DFT results

1. orthorhombic tridymite (silica) [C222₁, No. 20]: GGA-PBE volume 15.8 Å3/atom; vs measured: volume = 15.08 Å³/atom (diffraction)
2. rock-salt LaSe [Fm-3m], +1.5% biaxial strain in the (001) plane, other dimensions held: GGA-PBEsol wavenumber of the lowest-lying optical phonon at the Brillouin zone centre (negative if imaginary) 172.8 1/cm
3. PbBi₂Se₄ [R-3m, No. 166]: GGA-PBE E_form -0.44 eV/atom
4. GdPt₂HgIn₆ [I4/mmm, No. 139]: r²SCAN D_calc 10.46 g/cm^3, energy relative to competing phases 4 meV per atom, cohesive energy 3.59 eV/atom, N(E_F) 0.31 per eV per atom